Calculated properties

We ran r²SCAN+rVV10 on BeO(10-10) covered by SrBi2O4(100), lattice match 2 and found that its ideal work of separation (W_sep) is 0.534 J/m2, its closest atomic contact across the interface is 1.72 Å and its interface dipole (ID) is -1.45 eV. When SnTe3 [P4/mmm] is calculated with HSE06, the ΔHf is -0.05 eV per atom. When a (001)-cut slab of NiAgO2 (thickness ≈ 7 Å, indices referred to the ordered cell) is calculated with PBEsol+DMFT, the largest persistent d-electron local moment in the paramagnet is 1.175 μ_B and the largest instantaneous d-shell magnetic moment is 1.531 μ_B. When Sr(BF4)2 [P-3m1] is calculated with r²SCAN+rVV10 (remark: without LO-TO splitting), the highest-frequency Γ mode without LO–TO splitting is 1144 cm⁻¹. When Sn13Ru4La3 [Pm-3n] is calculated with r2SCAN, the EFG tensor eigenvalue Vzz for La is 12.2 ×10²¹ V/m², the La quadrupolar asymmetry parameter ηQ is 0.00, the La quadrupolar coupling constant CQ (absolute value) is 60.7 MHz, the highest La NQR frequency is 13.0 MHz, the EFG tensor eigenvalue Vzz for Ru is 2.59 ×10²¹ V/m² and the Ru quadrupolar asymmetry parameter ηQ is 0.00. In experiments on MgO (Fm-3m), the volume is 9.33 Å³/atom (diffraction). We ran r2SCAN on MgO [P42/mnm] and found that its mean atomic volume is 12.3 A^3/atom. When Fe8RhS8 [Fmmm] is calculated with r2SCAN, the ΔHf is -0.51 eV per atom. We ran HSE06 on Al_Ge (next to 2 Ge, 4 Mo and 5 Ti) in Mo2Ti4Ge5 [C2/c] (1 out of 20) and found that its substitution energy is 0.11 eV. When Ir2VTa5 [P-4m2] is calculated with r2SCAN, the computed VBM–CBM gap is 0.00 eV. When GaAl3Ba2Se8 [Pm] is calculated with HSE06, the computed VBM–CBM gap is 3.63 eV. When Hf2NbIn [Cmcm] is calculated with r²SCAN+rVV10, the net spin moment is 0.00 Bohr magnetons per atom. We ran PET-OMat-S (machine-learned potential) on NiMo2Si2 [C2/m] (remark: without LO-TO splitting) and found that its highest-frequency Γ mode without LO–TO splitting is 507 cm⁻¹. We ran r²SCAN+rVV10 on LaK2CsBr6 [R3] and found that its ΔE_hull is 72 meV per atom, its cohesive energy per atom is 3.66 eV per atom and its crystal density is 3.32 g/cm^3. When BaSb2O6 [P4/mmm] (-2% biaxial strain in the (001) plane) is calculated with PET-OMAD-S (machine-learned potential), the wavenumber of the lowest-lying optical phonon at the Brillouin zone centre (negative if imaginary) is 107.8 cm⁻¹. We ran HSE06 on Ba_Ra in LuRa2SbO6 [Fm-3m] (doped with 12.5% barium) and found that its computed largest Eg near the Fermi energy is 5.158 eV and its computed energy gap between occupied and unoccupied states is 5.158 eV. We ran PBEsol on CdZnAg2Au4 [I4/mmm] and found that its ΔHf is -0.12 eV per atom. We ran r²SCAN+U shifted to the HSE06 gap on Mn2CuTl3Cl9 [C2/m] and found that its principal refractive index at 589 nm (axis inclined 13° to c) is 2.00, its real part of the refractive index at 589 nm with the electric field 10° off the a axis is 2.32 and its nb(589 nm) is 3.62. When Zn3Ag4MgLa2 [P-4m2] is calculated with r2SCAN (remark: metallic, and in good metals electrons carry most of the heat), the ratio of bulk to shear moduli (K/G) is 4.34, the longitudinal wave velocity is 3.54 km/s, the sound velocity vT (shear mode) is 1.49 km/s, the Debye-averaged speed of sound is 1.68 km/s, the Debye temperature is 180 K and the κ_min is 0.47 W/(m K). When CsCoScCl6 [C2] is calculated with r²SCAN+U+rVV10, the magnetization is 0.13 T. When NbTaSi2C4 [P3m1] is calculated with LDA, the mean atomic volume is 12.0 A^3/atom. When P_Te (site 5 of 5) in La2Te5 [P21/m] (1 out of 20) is calculated with rVV10 (remark: doubtful: it relaxed to a cell whose proportions differ from the given one's by over 8%), the substitution energy is 0.98 eV. We ran AM05 on InAgSe2 [R-3m] (remark: doubtful: the average over energy may be far from the value at the Fermi level itself, and can even change the other way) and found that its average DOS within approximately ±0.4 eV of the Fermi level is 0.354 states/eV per atom. When Sn_In in InCu2Ba [R-3m] (1 out of 8) is calculated with BEEF-vdW, the average DOS within approximately ±0.4 eV of the Fermi level is 0.529 states/eV per atom. We ran r2SCAN on NiCr2B2 [Immm] (600 K) and found that its a-axis lattice thermal conductivity is 14 W/(m K), its b-axis lattice thermal conductivity is 14 W/(m K) and its lattice part of the thermal conductivity along c is 13 W/(m K).